r²SCAN+rVV10 predicts that C8H10CoN4O6S2 in P-1 has a field gradient Vzz (Co) of 8.91 ×10²¹ V/m², a field gradient's asymmetry (Co) of 0.78, a quadrupole coupling size (Co) of 90.5 MHz, a highest NQR line (Co) of 18.1 MHz, a field gradient Vzz (S) of 20.7 ×10²¹ V/m² and a field gradient's asymmetry (S) of 0.43.

r²SCAN+U predicts that cesium lithium uranium chloride (CsLiUCl6) in P312 has an electron mass (in the ab plane) of 27 m_e.

LDA predicts that GaAlIn2Ti2Hf2 in Pmm2 (1:1 superlattice) has a calculated band gap of 0.00 eV.

HSE06 predicts that Fe2SN3 in Pm (remark: doubtful: it relaxed to a cell whose proportions differ from the given one's by over 8%) has a magnetic moment of 0.25 μB per atom.

r²SCAN and r²SCAN+rVV10 gives Mg2ZnTe3 in Cc (remark: signs depend on the cell's orientation) a Pockels coefficient (r51) of -1.25 pm/V, a Pockels coefficient (r13) of -1.22 pm/V, a Pockels coefficient (r31) of 0.03 pm/V and a Pockels coefficient (r53) of 0.01 pm/V.

r²SCAN+rVV10 predicts that L12 Co3Ti(311) in Pm-3m (film thickness 4.3 Å) (remark: doubtful) has a work function of 4.30 eV.

r²SCAN+rVV10 shifted to the HSE06 gap gives cadmium antimonide (CdSb) in Pbca a refractive index at 589 nm (along a) of 7.12, a refractive index at 589 nm (along b) of 5.05 and a refractive index at 589 nm (along c) of 4.82. In the lab, it shows a refractive index of 4.56 (single crystal, along c, polarised mid-infrared interference fringes).

r²SCAN with spin–orbit coupling predicts that free carriers (electrons) in aluminum niobium oxide (AlNbO4) in P2/c has a highest power factor over relaxation time (300 K) of 14 ×10¹⁰ W/(m K² s), a highest power factor over relaxation time (600 K) of 32 ×10¹⁰ W/(m K² s) and a highest power factor over relaxation time (900 K) of 38 ×10¹⁰ W/(m K² s).

revTPSS gives yttrium iron germanide (YFe2Ge2) in I4/mmm a volume of 15.7 Å³ per atom.

r2SCAN predicts that Ni81Zn19 glass (at.%) (remark: a learned potential made the glass) has a density of 8.873 g/cm³, a mean coordination of 12.133, a mean bond length of 2.496 Å and a formation energy of 0.047 eV/atom.

HSE06 predicts that CoNi2Cu in R-3m has a calculated band gap of 0.00 eV.

r2SCAN gives barium yttrium oxide (BaY2O4) in Pnma (T/K = 600) a median speed (heat carriers along the best direction) of 2.1 km/s and a median lifetime (heat carriers along the best direction) of 2.4 ps.

r²SCAN with spin–orbit coupling predicts that the V-Rh-Pd compound V2RhPd2 in I4/mmm has a magnetic anisotropy constant of 0.35 MJ/m³ and a magnetic anisotropy energy of 0.077 meV per magnetic atom.

r2SCAN predicts that nickel gallium arsenide (Ni9GaAs2) in P4/mmm has a formation energy of -0.19 eV per atom.

PBEsol+D3(BJ) predicts that Be6S5O in P31m (+1.6% (0001) biaxial strain, out-of-plane dimension fixed) (remark: without LO-TO splitting) has a highest zone-center phonon of 678 cm⁻¹.

r²SCAN+rVV10 shifted to the HSE06 gap predicts that francium mercury antimonide (Fr4HgSb2) in R-3m has a refractive index at 589 nm (across c) of 2.82 and a refractive index at 589 nm (along c) of 4.20.